According to MACE-MPA-0 (machine-learned potential), tetragonal ZrVGe (I4/mmm) has a volume per atom of 17.2 Å³ per atom.
According to rVV10, hexagonal MgSnS₂ (P6₃mc) has a volume per atom of 25.7 Å³ per atom.
At the HSE06 level, tetragonal CsNaS (P4₂/mmc) shows a volume per atom of 36.8 Å³ per atom. In the lab, CsNaS (P4/nmm) shows a volume of 30.43 Å³/atom (diffraction).
According to r2SCAN+rVV10, triclinic C₁₄H₁₃BrCl₂N₂O₂PtS (P1̄) has a volume per atom of 11.8 Å³ per atom.
At the r2SCAN level, tetragonal TiSiO₄ (I4₁md) shows a volume per atom of 9.1 Å³ per atom.
According to r2SCAN, rhombohedral Sr₂Pd₂Au₁₅ (R3̄m) has a volume per atom of 19.6 Å³ per atom.
According to r2SCAN, NiPtAl2 (P4/mmm) (+0.8% uniaxial strain along [001]) has a volume per atom of 13.2 Å³ per atom.
According to SevenNet-0 (machine-learned potential), rhombohedral TiFeO₃ (R3c) has a volume per atom of 10.9 Å³ per atom. Experimentally, TiFeO3 (R-3) has a volume of 10.53 Å³/atom (diffraction).